Ni₂RuW (space group I4̄m2) by MS-B86bl → formation energy -0.04 eV atom⁻¹
Cu₂AgI₄ (space group P4̄2m) by PBEsol → formation energy -0.34 eV atom⁻¹
Mn2Pt10AsP (space group I4/mmm), spins ferromagnetic by HSE06 → formation energy -0.62 eV atom⁻¹
TaTi₃Mg₈CO₇N₄ (space group P6₃mc) by r2SCAN → formation energy -2.38 eV atom⁻¹
Al₁₂RuY₄ (space group Im3̄m) by r2SCAN → formation energy -0.53 eV atom⁻¹
ZnCdMg₂S₄ (space group Cm) by vdW-DF-C09 → formation energy -1.19 eV atom⁻¹
Li₂Co₅Fe (space group I4/mmm) by PBEsol → formation energy 0.22 eV atom⁻¹
Ge₂NiF₆ (space group P3̄) by HSE06 (remark: doubtful: it includes the strain energy of another functional's geometry) → formation energy -2.12 eV atom⁻¹
AlZn₃La₂ (space group Cm) by LDA → formation energy -0.40 eV atom⁻¹
YK₄Sb₃Te₈ (space group P4₃32) by r²SCAN+rVV10 → formation energy -0.85 eV atom⁻¹
AuO (space group Pbam) by r²SCAN+U → formation energy -0.14 eV atom⁻¹
Ni₃Al₃Co₂ (space group Pm) by r2SCAN → formation energy -0.36 eV atom⁻¹
Fe₅Si₃ (space group Im3̄m) by r2SCAN → formation energy -0.20 eV atom⁻¹; vs observed: Fe5Si3 (P63/mcm): formation enthalpy = -244.8 kJ/mol
LaMgAg2 (space group P63/mmc) by r2SCAN → formation energy -0.28 eV atom⁻¹
Mg4Nb2O9 (space group P-3c1) by r²SCAN+rVV10 → formation energy -3.05 eV atom⁻¹; vs observed: formation enthalpy = -4424 kJ/mol (powder, DSC heat of reaction of MgO with Nb2O5)
CaHOBr (space group P6₃mc) by r2SCAN → formation energy -2.24 eV atom⁻¹
Al₄CuRu₃ (space group Pmmm) by OFR2 → formation energy -0.62 eV atom⁻¹
MgSrPF (space group P3̄m1) by r2SCAN → formation energy -2.30 eV atom⁻¹
PbTl₂CsBr₅ (space group Immm) by r²SCAN+rVV10 → formation energy -1.18 eV atom⁻¹
Al₃W (space group P4/mmm) by RPA@r²SCAN → formation energy 0.04 eV atom⁻¹
TiLaSrO₄ (space group Aem2) by r²SCAN+U → formation energy -3.42 eV atom⁻¹
Zn₃Au₂Cu (space group P4/mmm) by SevenNet-0 (machine-learned potential) → formation energy -0.18 eV atom⁻¹
LaSrI₂Br₂ (space group C2/c) by r²SCAN+rVV10 → formation energy -2.04 eV atom⁻¹
Al₅NAs₃Sb (space group Cm) by PBEsol → formation energy -0.39 eV atom⁻¹
MgPd4P2 (space group Cmmm) by r2SCAN → formation energy -0.59 eV atom⁻¹
2H-WSe₂ (space group P6₃/mmc) by PBE → formation energy -0.56 eV atom⁻¹; vs observed: formation enthalpy = -185.5 kJ/mol (powder, 298.15 K, fluorine combustion calorimetry)
MnZr₃Sc₃Sb₂ (space group P6̄2m) by r2SCAN → formation energy -0.57 eV atom⁻¹
In₄Pd₁₅Zr (space group P4/mmm) by r2SCAN → formation energy -0.56 eV atom⁻¹
CrNaSe₂ (space group R3̄m) by r2SCAN → formation energy -1.10 eV atom⁻¹
Ba4BiI5 (space group Immm) by TPSS (remark: doubtful: it includes the strain energy of another functional's geometry) → formation energy -1.76 eV atom⁻¹
CoAuAg2 (space group R3m) by MACE-MPA-0 (machine-learned potential) → formation energy 0.22 eV atom⁻¹
CaMg14MnO16 (space group P4/mmm) by r²SCAN+U → formation energy -2.95 eV atom⁻¹